Computed values

formula  symmetry  case  functional  remark  result  experiment
Cd2GeBr6  P-31m  -  r2SCAN+rVV10  -  Cd–Br nearest-neighbor distance 2.78 Å; Ge–Br nearest-neighbor distance 2.81 Å  -
film of Te(10-10) [P3121] on AgScO2(01-12) [R-3m]  -  -  r2SCAN+rVV10  -  interface separation energy 0.39 J/m^2; shortest film–substrate distance 2.82 Å; interface dipole potential 0.05 eV  -
Mg2Ru2As  P4/mbm  -  r2SCAN  -  mean atoms-in-molecules (AIM) basin volume for Mg 6.1 Å3; mean atoms-in-molecules (AIM) basin volume for Ru 25.0 Å3; mean atoms-in-molecules (AIM) basin volume for As 20.6 Å3  -
AgAuGa2Te4  I-4  at 300 K  r2SCAN+rVV10  -  size of cubic forces relative to harmonic forces in per cent for classical thermal motion 23; Γ_4ph as a percentage of Γ_total for heat-carrying phonons 33; coherence contribution to lattice thermal conductivity in percent 18  -
alpha-Zn3V2O8  -  Ge incorporated on the vanadium sublattice (Ge_V), sublattice concentration 1/4  r2SCAN  -  net magnetic moment of the simulation cell (spin only) 0.946 Bohr magnetons; largest on-site spin moment 0.131 Bohr magnetons  -
Ca3BiP  R-3c  -  r2SCAN+rVV10  -  energy separation between the two highest valence bands 0.30 eV  -
NaAg2Tl3S6  C2/m  -  PET-MAD-S 1.6 (machine-learned potential)  -  formation energy from the elements -0.38 eV per atom  -
post-perovskite MgGeO3  Cmcm  -0.5% biaxial strain in the (001) plane  PBEsol  -  calculated band-gap energy 2.79 eV  unstrained MgGeO3 (Pbca): optical gap 5.68 eV (polycrystal, 295 K, diffuse reflectance)
BaV6S8  R-3  -  r2SCAN  -  V–S nearest-neighbor distance 2.32 Å; Ba–S nearest-neighbor distance 2.97 Å  -
BaCuScTeS2  Cmcm  -  r2SCAN  -  formation energy from the elements -1.64 eV per atom  -
MnBi2O6  P-31m  -  PET-OMat-S (machine-learned potential)  without LO-TO splitting  top zone-centre optical mode 518 cm⁻¹  -
YCo12B6  R-3m  -  r2SCAN + SOC  -  m_orb(Y) for M ∥ c -0.001 Bohr magnetons  -
BiInS2  R-3m  -  r2SCAN + SOC  The undoped crystal's own electrons and holes change the coefficient by 10 μV/K or more up to 10²¹ per cm³ at 300 K, up to 10²¹ at 600 K and up to 10²¹ at 900 K, and the second set's often at heavier doping and lower temperature too. Those values, of which some even have their sign reversed, hang on the overlap, and on giving electrons and holes the same relaxation time. r2SCAN can close a real gap. HSE06 gives these bands no gap  intrinsic thermopower at 600 K -3 uV/K; intrinsic thermopower at 900 K -5 uV/K  -
GaAs  -  pair made of N incorporated on the As sublattice and Si incorporated on the Ga sublattice (NAs–SiGa)  HSE06  -  metastable (+/0) charge transition level above the VBM 1.27 eV; metastable (+/0) charge transition level below the CBM 0.08 eV; metastable (0/-) charge transition level above the VBM 1.09 eV; metastable (0/-) charge transition level below the CBM 0.25 eV  -
PdCuAu  I4mm  -  r2SCAN  metallic, and in good metals electrons carry most of the heat  carrier thermal conductivity at 300 K according to the Wiedemann–Franz law 340 W/m-K; B/G ratio 4.16; longitudinal sound velocity 3.99 km s⁻¹; transverse speed of sound 1.70 km s⁻¹; mean sound velocity vm 1.92 km s⁻¹; θD 234 K; minimum lattice thermal conductivity 0.69 W/m-K  -
Fm-3m InTe(111) on P63/mmc MoS2(0001)  -  -  r2SCAN+rVV10  this method failed a lab check: work of separation  interface separation energy 0.33 J/m^2  -
AgInTeS4  Imma  -  r2SCAN  -  Bader partial charge averaged over Ag sites 0.48 e; Bader partial charge averaged over In sites 1.45 e; Bader partial charge averaged over Te sites 1.26 e; Bader partial charge averaged over S sites -0.80 e  -
BaMg2  P63/mmc  -  r2SCAN  -  second-order elastic constant C11 40.8 GPa; second-order elastic constant C12 15.9 GPa; second-order elastic constant C13 9.9 GPa; second-order elastic constant C33 50.1 GPa; second-order elastic constant C44 12.0 GPa  -
Ag2WO4  Pnn2  -  PBE0  -  top Γ-point phonon frequency ν_max with the long-range dipole-dipole (LO-TO) correction 929 cm⁻¹  -
Ba2PdSn6  P-3m1  -  r2SCAN  -  reflectance at 450 nm 59 %; reflectance at 550 nm 59 %; reflectance at 633 nm 59 %; reflectance at 650 nm 59 %  -
ReBr2Cl3  P-1  -  HSE06  -  calculated band-gap energy 0.36 eV  -
ordered MgSe0.5Te0.5  R-3m  -  TASK  -  calculated direct band gap 3.307 eV  -
CaAuSn  Pnma  -  r2SCAN  -  optical absorption per unit volume of a small spherical particle in water between 400 and 700 nm 15 μm²/μm³; optical absorption per unit volume of a small spherical particle in water between 700 and 1350 nm 6.2 μm²/μm³  -
CsEu(SeO4)2  R-3  -  r2SCAN shifted to the HSE06 gap  -  absorption threshold for vertical transitions at α = 1 μm⁻¹ 3.40 eV; calculated absorption threshold measured from the band-gap energy 0.04 eV; absorption threshold for vertical transitions at α = 10 μm⁻¹ 3.75 eV; optical absorption coefficient for vertical transitions at a wavelength of 589 nm 0.00 per μm; theoretical maximum power conversion efficiency of a 0.5 μm thick solar cell from direct absorption 1.3 %  -
P-6m2 TaN(10-10) on Fddd Sc2S3(001)  -  -  r2SCAN+rVV10  -  shortest film–substrate distance 2.36 Å; interface dipole potential 0.654 eV  -
Th2OsPt3Si4  P-4m2  -  r2SCAN  -  imaginary dielectric function ε2 (interband only) at 0.5 eV 34; imaginary dielectric function ε2 (interband only) at 0.75 eV 15; imaginary dielectric function ε2 (interband only) at 1 eV 12; imaginary dielectric function ε2 (interband only) at 1.25 eV 15; imaginary dielectric function ε2 (interband only) at 1.5 eV 15; imaginary dielectric function ε2 (interband only) at 2 eV 21  -
BaFe2(SeO3)4  P2/c  -  r2SCAN+U  -  u_rms(Se) along a at 298 K 0.092 Å; rms displacement u_rms of Se along [010] at T = 298 K 0.092 Å; rms vibrational amplitude of selenium in the c direction at 298 K 0.091 Å; u_rms(O) along a at 298 K 0.119 Å; rms displacement u_rms of O along [010] at T = 298 K 0.105 Å; rms vibrational amplitude of oxygen in the c direction at 298 K 0.127 Å  -
BaNiO2  Cmcm  -  r2SCAN+rVV10  -  K0 90 GPa  -
Cu4Ag4Ge  I4/mmm  -  MACE-MPA-0 (machine-learned potential)  without LO-TO splitting  top zone-centre optical mode 178 cm⁻¹  -
Fe2Pt2Pd5  C2/m  (010) surface, t_film = 3.8 Å  EAM (force field)  -  E_surf 2.03 J/m^2  -
RbTbS2  R-3m  -  r2SCAN+rVV10  -  one-dimensional rms displacement of Rb atoms at 0 K 0.050 Å; one-dimensional rms displacement of Tb atoms at 0 K 0.035 Å; one-dimensional rms displacement of S atoms at 0 K 0.052 Å  -
NaNpO(PO4)  C2/c  -  r2SCAN shifted to the HSE06 gap  -  absorption threshold for vertical transitions at α = 1 μm⁻¹ 3.49 eV; calculated absorption threshold measured from the band-gap energy 0.28 eV; absorption threshold for vertical transitions at α = 10 μm⁻¹ 3.79 eV; optical absorption coefficient for vertical transitions at a wavelength of 589 nm 0.00 per μm; theoretical maximum power conversion efficiency of a 0.5 μm thick solar cell from direct absorption 1.4 %  -